DFT results

PBEsol+DMFT run on CoAgCu4 (C2/m), 2 + 2 superlattice finished: Sommerfeld coefficient γ = 25.686 mJ/(mol K²)
r²SCAN+U, quasi-harmonic to first order, at constant pressure, with the electrons' part, if any run on BaMn2O(PO4)2 (C2) finished: constant-pressure heat capacity Cp at 300 K calculated with r2SCAN+U = 239 J/(mol K)
PET-OMAD-S (machine-learned potential) run on marcasite-type iron diselenide (FeSe2) finished: lowest q = 0 optical phonon frequency ν_opt (minus sign if imaginary) = 140.6 cm^-1, linear CTE α_avg (300 K) = 9.141 10⁻⁶/K, overall Grueneisen parameter (T = 300 K) = 1.457, molar heat capacity at constant pressure and 300 K = 69.03 J/(mol K), entropy at 298.15 K = 80.07 J/(mol K); vs expt.: heat capacity 72.9 J/(mol K) (298 K), standard entropy 86.91 J/(mol K) (298.15 K, evaluated compilation)
PBEsol+DMFT run on YCoGa5 (P4/mmm) finished: Sommerfeld coefficient γ = 4.795 mJ/(mol K²); vs expt.: Sommerfeld coefficient 6.643 mJ/(mol K²) (from the heat capacity, on a single crystal)
PBEsol+DMFT run on titanium monotelluride (TiTe) (P4/nmm) finished: Sommerfeld coefficient γ = 3.218 mJ/(mol K²)
r²SCAN run on BaInSn (P3m1) finished: E_hull = 28 meV per atom, E_coh = 3.24 eV/atom, electronic DOS g(EF) = 0.42 per eV per atom, band value of the electronic specific heat coefficient = 2.94 mJ/(mol K²), density = 5.77 g cm⁻³, ΔEf with SOC = -0.678 eV/atom
r²SCAN run on gallium nitride (GaN) (Cmc21) finished: linear CTE α_avg (300 K) = 3.470 10⁻⁶/K, overall Grueneisen parameter (T = 300 K) = 0.804, molar heat capacity at constant pressure and 300 K = 35.14 J/(mol K), entropy at 298.15 K = 32.06 J/(mol K); vs expt.: GaN (P63mc): heat capacity 35.4 J/(mol K) (single crystal, 298 K, DSC), standard entropy 36.5 J/(mol K) (powder, 298 K, heat-capacity calorimetry); GaN (hexagonal, P63mc): linear thermal expansion coefficient 5.59 10⁻⁶/K
r²SCAN run on FePd4Zn (P4/mmm) finished: E_hull = 11 meV per atom, E_coh = 4.07 eV/atom, electronic DOS g(EF) = 0.39 per eV per atom, band value of the electronic specific heat coefficient = 5.52 mJ/(mol K²), density = 10.59 g cm⁻³
r²SCAN, harmonic, at constant volume run on La2GaP (Cmcm) finished: CV(298 K) from r2SCAN harmonic phonons = 95.6 J/(mol K)
PBEsol+DMFT run on VSn (P6/mmm), -1% biaxial strain in the (10-10) plane finished: Sommerfeld coefficient γ = 7.184 mJ/(mol K²)
PBEsol+DMFT run on NbAuAl (P-6m2) finished: Sommerfeld coefficient γ = 5.397 mJ/(mol K²)
PBEsol+DMFT run on Ta4CoRu7Al4 (P-43m) finished: Sommerfeld coefficient γ = 17.79 mJ/(mol K²)
r²SCAN run on CoNi5Al6 (Cmmm) finished: E_hull = 4 meV per atom, E_coh = 4.78 eV/atom, electronic DOS g(EF) = 0.36 per eV per atom, band value of the electronic specific heat coefficient = 10.1 mJ/(mol K²), density = 6.06 g cm⁻³
r²SCAN run on Mn3Pt12Au (P4/mmm) finished: E_hull = 17 meV per atom, E_coh = 5.46 eV/atom, electronic DOS g(EF) = 0.77 per eV per atom, band value of the electronic specific heat coefficient = 29.1 mJ/(mol K²), density = 18.5 g cm⁻³, ΔEf with SOC = -0.359 eV/atom
r²SCAN run on TaRhGe (F-43m) finished: phonon entropy Sph(50 K) = 6.3 J/(mol K), phonon entropy Sph(100 K) = 27.0 J/(mol K), phonon entropy Sph(200 K) = 65.7 J/(mol K), phonon entropy Sph(298 K) = 92.7 J/(mol K), phonon entropy Sph(600 K) = 143.1 J/(mol K), phonon entropy Sph(1000 K) = 180.9 J/(mol K)
r²SCAN run on MgNiRuGa (Pmmm) finished: E_hull = 30 meV per atom, E_coh = 4.15 eV/atom, electronic DOS g(EF) = 0.35 per eV per atom, band value of the electronic specific heat coefficient = 3.32 mJ/(mol K²), density = 7.91 g cm⁻³
r²SCAN run on Ni5RhCu2 (Immm) finished: E_hull = 49 meV per atom, E_coh = 4.51 eV/atom, electronic DOS g(EF) = 0.96 per eV per atom, band value of the electronic specific heat coefficient = 18.08 mJ/(mol K²), density = 9.67 g cm⁻³
r²SCAN run on Ti6NbGa5 (Immm) finished: E_hull = 61 meV per atom, E_coh = 4.51 eV/atom, electronic DOS g(EF) = 0.66 per eV per atom, band value of the electronic specific heat coefficient = 18.7 mJ/(mol K²), density = 6.36 g cm⁻³
r²SCAN run on Na4BiPu3S8 (R-3m) finished: phonon entropy Sph(50 K) = 67 J/(mol K), phonon entropy Sph(100 K) = 200 J/(mol K), phonon entropy Sph(200 K) = 416 J/(mol K), phonon entropy Sph(298 K) = 563 J/(mol K), phonon entropy Sph(600 K) = 834 J/(mol K), phonon entropy Sph(1000 K) = 1037 J/(mol K)
r²SCAN run on TaCoAl2 (P4/mmm) finished: E_hull = 42 meV per atom, E_coh = 5.39 eV/atom, electronic DOS g(EF) = 0.45 per eV per atom, band value of the electronic specific heat coefficient = 4.20 mJ/(mol K²), density = 8.78 g cm⁻³, ΔEf with SOC = -0.418 eV/atom
r²SCAN+rVV10 run on 2H-lanthanum dibromide (LaBr2) finished: constant-volume heat capacity at 50 K = 37.2 J/(mol K), constant-volume heat capacity at 100 K = 60.6 J/(mol K), constant-volume heat capacity at 200 K = 70.8 J/(mol K), constant-volume heat capacity at 298 K = 72.9 J/(mol K), constant-volume heat capacity at 600 K = 74.4 J/(mol K), constant-volume heat capacity at 1000 K = 74.7 J/(mol K)
PBEsol+DMFT run on Ta4Cr3WN4 (I4mm) finished: Sommerfeld coefficient γ = 10.82 mJ/(mol K²)
a learned potential, harmonic, on a structure that the potential relaxed and DFT didn't run on Sr7Mg4Cd13As16 (P3m1), element: Mg finished: ω_upper/ω_lower of the lowest phonon gap (MLIP, 1 if none) = 1.07, vibrational zero-point energy calculated with a machine learning force field = 24.4 meV per atom, vibrational entropy at 298 K by a learned potential = 1588 J/(mol K), magnesium phonon band centre from a machine-learned interatomic potential = 185 cm^-1, 1D u_rms (Mg, 298 K, ML potential) = 0.181 angstrom
r²SCAN run on Ti3NiRu2 (P4/mmm) finished: E_hull = 28 meV per atom, E_coh = 5.88 eV/atom, electronic DOS g(EF) = 0.45 per eV per atom, band value of the electronic specific heat coefficient = 6.36 mJ/(mol K²), density = 7.94 g cm⁻³